Computed values

Al₃As₂Sb [I4̄m2, #119] / PBEsol / computed minimum direct band gap: 1.104 eV
GeRu₂Si [P2₁, #4], +1.6% uniaxial strain along [010] / LDA (remark: doubtful: the gap is so narrow that the bands may be crossed or inverted) / computed minimum direct band gap: 0.223 eV; vs experiment: unstrained RuSi0.5Ge0.5 (alloy, P213): band gap = 0.2 eV (electrical transport)
zinc-blende ZnS [F-43m], -1.5% biaxial strain in the (001) plane / WC / computed minimum direct band gap: 2.078 eV; vs experiment: unstrained ZnS (β, F-43m): band gap = 3.54 eV (300 K)
AlBP2 [P-4m2] / PBE0 / computed minimum direct band gap: 2.250 eV